First-principles data

Calculations on CaHBr2 [C2/m] with r2SCAN+rVV10 shifted to the HSE06 gap yield a refractive index at long wavelengths of 1.72, an electronic permittivity of 2.97, a refractive index at 589 nm of 1.75, a birefringence at long wavelengths of 0.050, a birefringence at 589 nm of 0.053 and a Abbe number of 37.
With r2SCAN shifted to the HSE06 gap, we obtain for Li4RuSbO6 [C2] a refractive index at long wavelengths of 2.05, an electronic permittivity of 4.22, a refractive index at 589 nm of 2.29, a birefringence at long wavelengths of 0.252, a birefringence at 589 nm of 0.533 and an onset of direct absorption at 1 per μm of 2.28 eV.
Calculations on Ra2SbI [R-3m] with r2SCAN+rVV10 shifted to the HSE06 gap yield a refractive index at long wavelengths of 2.45, an electronic permittivity of 5.99, a refractive index at 589 nm of 2.87, a birefringence at long wavelengths of 0.039, a birefringence at 589 nm of 0.148 and an onset of direct absorption at 1 per μm of 1.69 eV.
With r2SCAN shifted to the HSE06 gap, we obtain for K$_2$LiCoH$_6$ [P$\bar{3}$m1] a refractive index at long wavelengths of 1.67, an electronic permittivity of 2.78, a refractive index at 589 nm of 1.70, a birefringence at long wavelengths of 0.045, a birefringence at 589 nm of 0.052 and a Abbe number of 33.
Calculations on PbTe$_2$ [Pa$\bar{3}$] with r2SCAN+rVV10 shifted to the HSE06 gap yield a refractive index at long wavelengths of 3.52, an electronic permittivity of 12.4, a refractive index at 589 nm of 3.86, an onset of direct absorption at 1 per μm of 1.24 eV, a calculated onset above band gap of 0.59 eV and an onset of direct absorption at 10 per μm of 1.49 eV.
With r2SCAN shifted to the HSE06 gap, we obtain for DySCl [P2$_1$/c] a refractive index at long wavelengths of 2.15, an electronic permittivity of 4.63, a refractive index at 589 nm of 2.23, a birefringence at long wavelengths of 0.130, a birefringence at 589 nm of 0.163 and a Abbe number of 20.
Calculations on C$_{24}$H$_{32}$N$_6$NiO$_{12}$ [P$\bar{1}$] with r2SCAN+rVV10 shifted to the HSE06 gap yield a refractive index at long wavelengths of 1.66, an electronic permittivity of 2.77, a refractive index at 589 nm of 1.69, a birefringence at long wavelengths of 0.216, a birefringence at 589 nm of 0.238 and a Abbe number of 37.
Calculations on MgFeAlO$_4$ [P4$_1$22] with r2SCAN+U shifted to the HSE06 gap yield a refractive index at long wavelengths of 1.89, an electronic permittivity of 3.57, a refractive index at 589 nm of 1.94, a birefringence at long wavelengths of 0.013, a birefringence at 589 nm of 0.015 and a Abbe number of 25.
With r2SCAN+rVV10 shifted to the HSE06 gap, we obtain for C$_{12}$H$_{12}$F$_3$NO$_3$S [P1] a refractive index at long wavelengths of 1.68, an electronic permittivity of 2.83, a refractive index at 589 nm of 1.71, a birefringence at long wavelengths of 0.177, a birefringence at 589 nm of 0.195 and a Abbe number of 31.
With r2SCAN+rVV10 shifted to the HSE06 gap, we obtain for CsRbTiBr$_6$ [P312] a refractive index at long wavelengths of 1.84, an electronic permittivity of 3.39, a refractive index at 589 nm of 1.98, a birefringence at long wavelengths of 0.024, a birefringence at 589 nm of 0.067 and a Abbe number of 6.1.
With r2SCAN shifted to the HSE06 gap, we obtain for AgMg$_2$AlS$_4$ [I$\bar{4}$2m] a refractive index at long wavelengths of 2.11, an electronic permittivity of 4.44, a refractive index at 589 nm of 2.18, a birefringence at long wavelengths of 0.037, a birefringence at 589 nm of 0.044 and a Abbe number of 21.
With r2SCAN+rVV10 shifted to the HSE06 gap, we obtain for Cs2(SeH)I [P21/m] a refractive index at long wavelengths of 1.86, an electronic permittivity of 3.45, a refractive index at 589 nm of 1.91, a birefringence at long wavelengths of 0.060, a birefringence at 589 nm of 0.064 and a Abbe number of 25.
With r2SCAN+U shifted to the HSE06 gap, we obtain for CeUCl6 [P-6] a refractive index at long wavelengths of 1.87, an electronic permittivity of 3.49, a refractive index at 589 nm of 1.91, a birefringence at long wavelengths of 0.051, a birefringence at 589 nm of 0.061 and an onset of direct absorption at 1 per μm of 2.64 eV.
Calculations on Gd$_3$CuGeS$_7$ [P6$_3$] with r2SCAN shifted to the HSE06 gap yield a refractive index at long wavelengths of 2.60, an electronic permittivity of 6.75, a refractive index at 589 nm of 2.76, a birefringence at long wavelengths of 0.061, a birefringence at 589 nm of 0.083 and a Abbe number of 12.
With r2SCAN shifted to the HSE06 gap, we obtain for K$_2$PtH$_4$ [P4$_2$/mnm] a refractive index at long wavelengths of 1.75, an electronic permittivity of 3.06, a refractive index at 589 nm of 1.80, a birefringence at long wavelengths of 0.010, a birefringence at 589 nm of 0.001 and a Abbe number of 20.
With r2SCAN+rVV10 shifted to the HSE06 gap, we obtain for Cs$_5$PS$_4$Cl$_2$ [Amm2] a refractive index at long wavelengths of 1.76, an electronic permittivity of 3.11, a refractive index at 589 nm of 1.80, a birefringence at long wavelengths of 0.013, a birefringence at 589 nm of 0.014 and a Abbe number of 28.
With r2SCAN shifted to the HSE06 gap, we obtain for germanium(IV) oxide [I4$_1$/amd] a refractive index at long wavelengths of 1.85, an electronic permittivity of 3.42, a refractive index at 589 nm of 1.87, a birefringence at long wavelengths of 0.041, a birefringence at 589 nm of 0.041 and a Abbe number of 54. When GeO2 (P42/mnm) is measured, the electronic permittivity is 4.4 (along c). When GeO2 (hexagonal, P3121) is measured, the size of the birefringence is 0.04. When GeO2 (phase not stated) is measured, the refractive index is 2.016 (at 589 nm, 6-coordinate polymorph).
With r2SCAN+U shifted to the HSE06 gap, we obtain for Zn2CrSbO6 [P21/m] a refractive index at long wavelengths of 2.07, an electronic permittivity of 4.29, a refractive index at 589 nm of 2.12, a birefringence at long wavelengths of 0.017, a birefringence at 589 nm of 0.021 and a Abbe number of 30.
Calculations on K$_2$Y$_4$Sn$_2$S$_{11}$ [P4/ncc] with r2SCAN+rVV10 shifted to the HSE06 gap yield a refractive index at long wavelengths of 2.25, an electronic permittivity of 5.05, a refractive index at 589 nm of 2.38, a birefringence at long wavelengths of 0.030, a birefringence at 589 nm of 0.026 and an onset of direct absorption at 1 per μm of 3.21 eV.
With r2SCAN shifted to the HSE06 gap, we obtain for Pu$_2$Si$_2$O$_7$ [C2/m] a refractive index at long wavelengths of 1.79, an electronic permittivity of 3.21, a refractive index at 589 nm of 1.82, a birefringence at long wavelengths of 0.109, a birefringence at 589 nm of 0.134 and a Abbe number of 32.
Calculations on Cs$_2$PaSI$_5$ [I4mm] with r2SCAN+rVV10 shifted to the HSE06 gap yield a refractive index at long wavelengths of 2.02, an electronic permittivity of 4.07, a refractive index at 589 nm of 2.12, a birefringence at long wavelengths of 0.035, a birefringence at 589 nm of 0.034 and a Abbe number of 12.
Calculations on InSiSe$_3$ [P$\bar{3}$1m] with r2SCAN+rVV10 shifted to the HSE06 gap yield a refractive index at long wavelengths of 2.81, an electronic permittivity of 7.92, a refractive index at 589 nm of 3.18, a birefringence at long wavelengths of 0.247, a birefringence at 589 nm of 0.345 and an onset of direct absorption at 1 per μm of 2.35 eV.
With r2SCAN+rVV10 shifted to the HSE06 gap, we obtain for BaMg$_2$P$_2$ [Fddd] a refractive index at long wavelengths of 2.72, an electronic permittivity of 7.40, a refractive index at 589 nm of 3.11, a birefringence at long wavelengths of 0.127, a birefringence at 589 nm of 0.256 and an onset of direct absorption at 1 per μm of 1.81 eV.
Calculations on IrAsCl2 [P3m1] with r2SCAN+rVV10 shifted to the HSE06 gap yield a refractive index at long wavelengths of 2.55, an electronic permittivity of 6.48, a refractive index at 589 nm of 2.71, a birefringence at long wavelengths of 0.147, a birefringence at 589 nm of 0.217 and a Abbe number of 11.
Calculations on CaPbBr$_4$ [C2/m] with r2SCAN+rVV10 shifted to the HSE06 gap yield a refractive index at long wavelengths of 2.00, an electronic permittivity of 4.00, a refractive index at 589 nm of 2.07, a birefringence at long wavelengths of 0.088, a birefringence at 589 nm of 0.099 and a Abbe number of 19.
With r2SCAN+U shifted to the HSE06 gap, we obtain for Sr$_2$BiFeO$_5$ [Cmc2$_1$] a refractive index at long wavelengths of 2.07, an electronic permittivity of 4.27, a refractive index at 589 nm of 2.14, a birefringence at long wavelengths of 0.081, a birefringence at 589 nm of 0.094 and a Abbe number of 19.
Calculations on Bi2ScInO6 [R3] with r2SCAN shifted to the HSE06 gap yield a refractive index at long wavelengths of 2.26, an electronic permittivity of 5.11, a refractive index at 589 nm of 2.34, a birefringence at long wavelengths of 0.051, a birefringence at 589 nm of 0.064 and a Abbe number of 21.
Calculations on CsCuCrCl$_6$ [C2] with r2SCAN+U+rVV10 shifted to the HSE06 gap yield a refractive index at long wavelengths of 1.76, an electronic permittivity of 3.08, a refractive index at 589 nm of 1.80, a birefringence at long wavelengths of 0.105, a birefringence at 589 nm of 0.134 and a Abbe number of 19.
With r2SCAN shifted to the HSE06 gap, we obtain for Rb2PdF6 [P63mc] a refractive index at long wavelengths of 1.61, an electronic permittivity of 2.59, a refractive index at 589 nm of 1.63, a birefringence at long wavelengths of 0.012, a birefringence at 589 nm of 0.012 and a Abbe number of 36.
Calculations on Ca$_2$NpVO$_6$ [P2$_1$/c] with r2SCAN shifted to the HSE06 gap yield a refractive index at long wavelengths of 2.42, an electronic permittivity of 5.87, a refractive index at 589 nm of 3.08, a birefringence at long wavelengths of 0.042, a birefringence at 589 nm of 0.127 and an onset of direct absorption at 1 per μm of 2.15 eV.
Calculations on Cd$_3$MnBr$_8$ [R$\bar{3}$m] with r2SCAN+U+rVV10 shifted to the HSE06 gap yield a refractive index at long wavelengths of 1.98, an electronic permittivity of 3.92, a refractive index at 589 nm of 2.03, a birefringence at long wavelengths of 0.037, a birefringence at 589 nm of 0.041 and a Abbe number of 27.
Calculations on potassium neodymium double tungstate [C2/m] with r2SCAN shifted to the HSE06 gap yield a refractive index at long wavelengths of 2.02, an electronic permittivity of 4.10, a refractive index at 589 nm of 2.07, a birefringence at long wavelengths of 0.019, a birefringence at 589 nm of 0.022 and a Abbe number of 31. In experiments on KNdW2O8 (C2/c), the refractive index is 1.857 (at 589 nm).